Computed values

Calculations on AgGaS2 [P21/c] with r²SCAN yield a cell volume per atom of 21.3 Å3/atom. In the lab, AgGaS2 (I-42d) shows a volume of 21.15 Å³/atom (diffraction).

Calculations on Sc2I3 [C2/m, #12] with r²SCAN+rVV10 yield a 3d orbital population per Sc atom (occupied states) of 1.8, a centre of gravity of the occupied Sc 3d states with respect to the top of the valence band of -1.80 eV, a 5p orbital population per I atom (occupied states) of 5.3 and a centre of gravity of the occupied I 5p states with respect to the top of the valence band of -3.84 eV.

Calculations on Ac2AgO4 [I4/mmm, #139] with r²SCAN yield a mean atoms-in-molecules (AIM) charge on Ag of 0.81 e, a mean atoms-in-molecules (AIM) charge on Ac of 2.24 e and a mean atoms-in-molecules (AIM) charge on O of -1.32 e.

With r²SCAN, we obtain for Pt2CoAl [I4/mmm, #139] a modulus of the aluminum nuclear quadrupole coupling e²Qq/h of 1.81 MHz and a highest zero-field quadrupole resonance frequency of the Al nuclei of 0.542 MHz.

Calculations on Ge3SbSe6 [P2_1/m, #11] with HSE06 yield a theoretical VBM–CBM gap of 0.00 eV.

With r²SCAN, we obtain for a B–vacancy defect pair (B_N–Va_N) in h-boron nitride (remark: B_N–v_N(-1) has rearranged away from the named sites) a binding energy E_b for (B_N-Va_N)′ formed from B_N′ + Va_N^× (energy released on pairing) of 1.77 eV.

Calculations on TbMgCo4 [F-43m] with r²SCAN yield a real part of the dielectric function at 633 nm of -11 and an imaginary part of the dielectric constant at a wavelength of 633 nm of 20.

With MACE-MPA-0 (machine-learned potential), we obtain for YMnRuGe2 [I-4m2] a minimum optical phonon frequency ω_min at the Γ point (imaginary modes negative) of 89.08 cm⁻¹.

Calculations on RbVOF3 [Pbam, #55] with r²SCAN+U shifted to the HSE06 gap yield a n_a(589 nm) of 1.66, a refractive index at 589 nm for light polarized along b of 1.61 and a n_c(589 nm) of 1.50.

With r²SCAN, we obtain for BaBi2Ga2O7 [C2, #5] (remark: signs depend on the cell's orientation) a r22 (ionic) of 2.26 pm/V, a r41 (ionic) of 1.21 pm/V, a r43 (ionic) of 1.01 pm/V, a r52 (ionic) of 1.04 pm/V, a r32 (ionic) of 0.57 pm/V and a r12 (ionic) of 0.25 pm/V.

With the study of adsorption in HSE06 (starting from r²SCAN's structures), we obtain for the (0001) surface of Ni2As [P-62m] a HSE06 ΔE_ads(C) of 3.298 eV.

With r²SCAN+rVV10, we obtain for RbAgThS3 [Cmcm] a ratio of bulk modulus to shear modulus of 1.62, a longitudinal wave speed c_L of 3.45 km/s, a shear sound velocity of 2.01 km/s, an average elastic wave velocity v_m of 2.23 km/s, a T_Debye of 222 K and a κ_min of 0.46 W/m-K.

With r²SCAN+rVV10, we obtain for non-crystalline tin gallium indium oxide (Ga/(Sn+Ga+In) = 0.15, In/(Sn+Ga+In) = 0.14) (remark: a learned potential made the glass) an average Born effective charge of Ga of 3.08 e, an average Born effective charge of In of 3.39 e, an average Born effective charge of O of -2.08 e and an average Born effective charge of Sn of 4.10 e.

With r²SCAN, we obtain for Rb3K3NaMg7H8F13 [Pmm2, #25] an E_f of -2.32 eV atom⁻¹.

Calculations on HgGeSe [C2/m, #12] with r²SCAN with spin–orbit coupling (remark: The undoped crystal's own electrons and holes change the coefficient by 10 μV/K or more up to 10²⁰ per cm³ at 300 K, up to 10²⁰ at 600 K and up to 10²⁰ at 900 K, and the second set's often at heavier doping and lower temperature too. Those values, of which some even have their sign reversed, hang on the overlap, and on giving electrons and holes the same relaxation time. r2SCAN can close a real gap. HSE06 gives these bands no gap) yield an intrinsic thermopower at room temperature with a scattering rate proportional to the density of states of 22 uV/K, an intrinsic thermopower at 600 K with a scattering rate proportional to the density of states of 25 uV/K and an intrinsic thermopower at 900 K with a scattering rate proportional to the density of states of 23 uV/K.

Calculations on Ti4C3 [Cmmm] (spin-orbit: if heavy) with r²SCAN with the coupling to phonons yield a Sommerfeld coefficient γ (r2SCAN, SOC-corrected where applicable) of 8.67 mJ/(mol K²).

With LDA, we obtain for Nb2AgCl12 [P-1, #2] (remark: doubtful: the average over energy may be far from the value at the Fermi level itself, and can even change the other way) an electronic DOS in a window of about ±0.4 eV centered on the Fermi energy of 0.299 states/eV per atom.

Calculations on hole-type charge carriers in half-Heusler HfIrBi with r²SCAN with spin–orbit coupling (remark: The undoped crystal's own electrons and holes change the coefficient by 10 μV/K or more up to 10¹⁹ per cm³ at 300 K, up to 10²⁰ at 600 K and up to 10²⁰ at 900 K, and the second set's often at heavier doping and lower temperature too. Those values, of which some even have their sign reversed, hang on the gap, and on giving electrons and holes the same relaxation time. HSE06 gives these bands no gap) yield a Seebeck coefficient at room temperature and a carrier concentration of 1e+18 cm⁻³ of -16 uV/K, a Seebeck coefficient at room temperature and a carrier concentration of 1e+19 cm⁻³ of 110 uV/K, a Seebeck coefficient at room temperature and a carrier concentration of 1e+20 cm⁻³ of 107 uV/K and a Seebeck coefficient at room temperature and a carrier concentration of 1e+21 cm⁻³ of 44 uV/K.

With r²SCAN, we obtain for YZnIn [Imm2, #44] an imaginary part of the interband dielectric function at 3 eV of 15 and an imaginary part of the interband dielectric function at 5 eV of 7.3.

With r²SCAN, we obtain for rubidium pentafluoroantimonate (Rb2SbF5) [Cmcm, #63] a hull distance of 0.0 meV atom⁻¹, a cohesion energy of 3.88 eV atom⁻¹, a density of 4.32 g/cm³ and a DFT+SOC formation energy of -2.823 eV atom⁻¹.

With r²SCAN, we obtain for Sr4Zn3In [I4/mmm, #139] an E_f of -0.26 eV atom⁻¹.

Calculations on a Mg–O defect pair (Mg_Si–O_N) in β-silicon nitride with HSE06 (remark: the host may rearrange around Mg_Si–O_N(-3)) yield a metastable E(−3/−2) - E_VBM of 4.95 eV and a metastable E_CBM - E(−3/−2) of 0.82 eV.

With r²SCAN, we obtain for YReB4 [Pbam, #55] a C11 of 517 GPa, a C12 of 103 GPa, a C13 of 105 GPa, a C22 of 517 GPa, a C23 of 110 GPa and a C33 of 478 GPa.

Calculations on kagome iron monostannide with r²SCAN yield an average frequency weighted by the Fe partial VDOS of 195 cm⁻¹ and an average frequency weighted by the Sn partial VDOS of 123 cm⁻¹.

With r²SCAN with HSE06 band edges, we obtain for the Ti self-interstitial (Ti_i) in Mg6TiO8 [Fm-3m, #225] a number of unpaired electrons (q = +4) of 0.00, a number of unpaired electrons (q = +3) of 1 and a number of unpaired electrons (q = +2) of 2.

Calculations on hole-type charge carriers in Ba2Sn3O8 [C2/m, #12] with r²SCAN with spin–orbit coupling yield a Seebeck coefficient at 600 K and a carrier concentration of 1e+18 cm⁻³ of 731 uV/K, a Seebeck coefficient at 600 K and a carrier concentration of 1e+19 cm⁻³ of 533 uV/K, a Seebeck coefficient at 600 K and a carrier concentration of 1e+20 cm⁻³ of 335 uV/K and a Seebeck coefficient at 600 K and a carrier concentration of 1e+21 cm⁻³ of 145 uV/K.

Calculations on AgInSe2 [R3m] with TASK yield an electronic DOS in a window of about ±0.2 eV centered on the Fermi energy of 0.117 states/eV per atom.

With PBEsol, we obtain for Hg3CdS2Se2 [Cmm2, #35] an incompressibility of 56 GPa.

Calculations on Ca3AlO [Pm-3m, #221] with r²SCAN yield a logarithmic volume derivative of the magnetic moment of 0.36 and a bulk modulus under hydrostatic loading of 54.9 GPa.

With PET-OMAD-S (machine-learned potential), we obtain for ScMoSnN [P-3m1, #164] a cell volume per atom of 15.4 Å3/atom.

Calculations on HfSn3O8 [C2/m, #12] with HSE06+BSE yield a n(589 nm) with excitonic effects of 2.033.

Calculations on Pt4Si [P4/nmm, #129] with r²SCAN yield an incompressibility of 242 GPa.